Sn2MoF8 in P-1 | r2SCAN+U+rVV10 | V/N 15 A^3/atom
C17H13NO4 in P21 | r2SCAN+rVV10 | V/N 9 A^3/atom
CsCaSCl in R3m, rhombohedral | DFT (LDA) | V/N 28 A^3/atom
Ni5AuGa4 in P4/mmm | DFT-r2SCAN | V/N 12 A^3/atom
WZ gallium arsenide, -1.5% equibiaxial strain in (112̄0) | Tersoff (force field) | V/N 22 A^3/atom; vs expt.: unstrained GaAs (F-43m): volume 22.59 Å³/atom (diffraction)
AlGa₂NP₂ in Imm2, orthorhombic, at 2 GPa | PET-OMat-S (machine-learned potential) | V/N 17 A^3/atom
Ca₂TeF₂ in P3̄m1, trigonal | DFT (LDA) | V/N 19 A^3/atom
MgNi3B in Pm-3m | DFT-r2SCAN | V/N 11 A^3/atom